We ran r2SCAN on orthorhombic nickel manganite [Fdd2, #43] and found that its density is 5.24 g/cm3 and its crystal binding energy relative to isolated atoms is 4.98 eV atom⁻¹.
When a neutral iridium-site vacancy (site 2 of 3) in orthorhombic Ir<sub>5</sub>CoAl<sub>6</sub> [Cmmm, #65] (36-atom host supercell) is calculated with PBE, the DOS within ~0.4 eV of E<sub>F</sub> is 0.286 states/eV per atom, the spin polarization near the Fermi level is 8.02 %, the net spin magnetisation per cell is 0.767 μ_B and the largest atomic spin magnetic moment is 0.375 μ_B.
When tetragonal CsV<sub>2</sub>Se<sub>2</sub>F [P4/mmm, #123] is calculated with r2SCAN, the calculated direct gap E<sub>g</sub>^dir is 1.90 eV.
We ran MACE-MPA-0 (machine-learned potential) on Ti2CO [R-3m] and found that its lowest optical phonon frequency at Γ (imaginary shown as negative) is 184.5 cm-1.
We ran r2SCAN on rhombohedral Zn4CsSb3 [R-3c] and found that its density is 5.61 g/cm3, its crystal binding energy relative to isolated atoms is 1.97 eV atom⁻¹ and its density of states at the Fermi level is 0.183 per eV per atom.
When RbBiF4 [P4/mmm] is calculated with r2SCAN, the magnetic moment is 0.00 μB per atom.
We ran PBE on orthorhombic MgAuSn [Pnma, #62] and found that its magnetic moment is 0.00 μB per atom.
When cubic CsHgBr<sub>3</sub> [Pm-3m, #221] (in the CsCdBr<sub>3</sub> lattice) is calculated with PBE (remark: doubtful), the DOS within ~0.2 eV of E<sub>F</sub> is 0.142 states/eV per atom.
We ran rev-vdW-DF2 on alpha-TiNI [Pmmn] and found that its density is 5.01 g/cm3.
When orthorhombic RbAlCl<sub>4</sub> [Pnma, #62] is calculated with r²SCAN+rVV10, the calculated direct gap E<sub>g</sub>^dir is 6.12 eV.
When cubic SrPb<sub>3</sub>Te<sub>4</sub> [Pm-3m, #221] is calculated with PBEsol, the hole conductivity effective mass (directional harmonic mean) is 0.124 m_e, the Hill-averaged shear modulus G<sub>H</sub> is 22.90 GPa, the Young's modulus E in the Hill approximation is 58.23 GPa, the max. Γ phonon freq. (computed cell) is 143.1 cm-1, the ν<sub>H</sub> is 0.272 and the polycrystalline longitudinal sound velocity is 3.140 km s⁻¹.
We ran PBE on the tetragonal CoZrP<sub>2</sub>(100) surface [P4/nmm, #129] (film 3.6 angstroms in thickness) and found that its ⟨d<sub>NN</sub>⟩ is 2.292 angstrom, its slab thickness between the outermost nuclei is 2.635 angstrom and its minimum interatomic distance is 2.119 angstrom.
We ran r²SCAN+rVV10 on trigonal In<sub>4</sub>V<sub>2</sub>O<sub>7</sub> [P-3m1, #164] and found that its density is 5.08 g/cm3, its formation energy with respect to competing phases is 184 meV/atom and its crystal binding energy relative to isolated atoms is 4.94 eV atom⁻¹.
We ran phonons alone in PBEsol, at 300 K on ZrSiSe [P4/nmm] and found that its electron MFP at 300 K is 27.9 nm.
We ran r2SCAN on monoclinic Ba<sub>2</sub>CuNiN<sub>2</sub> [P2<sub>1</sub>/c, #14] and found that its volume is 20.7 Å³ per atom.
We ran r2SCAN on orthorhombic CuSi<sub>4</sub>P<sub>3</sub> [Amm2, #38] and found that its density is 3.03 g/cm3, its crystal binding energy relative to isolated atoms is 4.28 eV atom⁻¹ and its density of states at the Fermi level is 0.054 per eV per atom.
We ran r²SCAN+rVV10 on monoclinic K<sub>2</sub>Mo<sub>5</sub>O<sub>15</sub> [P2<sub>1</sub>/m, #11] and found that its calculated energy gap is 0.00 eV.
When orthorhombic SrCrO<sub>2</sub> [Cmcm, #63] is calculated with r²SCAN+U+rVV10, the formation enthalpy is -2.50 eV atom⁻¹.
We ran PBE+D3(BJ) on a freestanding sheet of monoclinic Zr<sub>2</sub>SSe<sub>2</sub>Te [Pm, #6] (1-layer) and found that its cleavage energy E<sub>cl</sub> is 0.43 J/m2.
We ran r2SCAN on Na2B3C3 [P-62m] and found that its volume is 10.5 Å³ per atom.
We ran r²SCAN+U on elpasolite Rb<sub>2</sub>NaVF<sub>6</sub> and found that its density is 3.96 g/cm3 and its formation energy with respect to competing phases is -54 meV/atom. When it is measured, the density is 3.92 g/cm³ (elpasolite, powder).
We ran r²SCAN+rVV10 on orthorhombic PdSn [Pnma, #62] and found that its volume is 19.2 Å³ per atom. In experiments on it, the volume is 18.74 Å³/atom (diffraction).
We ran r²SCAN, of the electrons alone, at long wavelengths on monoclinic KCu<sub>3</sub>Te<sub>2</sub> [C2/m, #12] and found that its double refraction is 0.583.
When trigonal CaGa<sub>4</sub>N<sub>4</sub> [P-3m1, #164] is calculated with r²SCANh, the formation enthalpy is -0.67 eV atom⁻¹.
We ran DD-r²SCANH with spin-orbit coupling on hexagonal Ca<sub>3</sub>SnO [P6<sub>3</sub>/mmc, #194] and found that its calculated energy gap is 1.04 eV.
We ran GW (G0W0 from PBE) on zinc-blende BP [F-43m] (+2.25% shear strain between [110] and [001]) and found that its calculated energy gap is 1.79 eV. In the lab, unstrained BP (zinc blende, F-43m) shows a band gap of 2.0 eV.
We ran PET-OMAD-S (machine-learned potential) on rock-salt barium sulphide ((001)-plane biaxial strain: -2%) and found that its strain energy per atom is 9.445 meV/atom and its mean biaxial stress (tension positive) is -2.508 GPa.
When K2RuTaO6 [P4/mmm] is calculated with r2SCAN, the density is 6.20 g/cm3, the formation energy with respect to competing phases is 25 meV/atom and the crystal binding energy relative to isolated atoms is 5.45 eV atom⁻¹.
We ran r2SCAN on cubic YCu<sub>3</sub>Co<sub>4</sub>O<sub>12</sub> [Im-3, #204] and found that its magnetic moment is 0.00 μB per atom.
We ran r2SCAN on L12 Ni3Ge [Pm-3m] and found that its formation enthalpy is -0.26 eV atom⁻¹. In the lab, Ni3Ge (Pm-3m) shows a formation enthalpy of -117 kJ/mol.
We ran r²SCAN+U on hexagonal Ba<sub>3</sub>FeO<sub>4</sub> [P6<sub>3</sub>/m, #176] and found that its volume is 19.6 Å³ per atom.
We ran r2SCAN on tetragonal CsBrF [I4/mmm, #139] and found that its pressure coefficient of the mean refractive index is 25.30 10⁻³ per GPa, its stress-optical constant C<sub>max</sub> is 31.09 per TPa, its maximum acousto-optical figure of merit n⁶p²/(ρv³) for longitudinal sound waves is 24.06 10⁻¹⁵ s³/kg and its max. Brillouin FOM (n⁷p²/ρv) is 442.7 10⁻⁹ m² s/kg.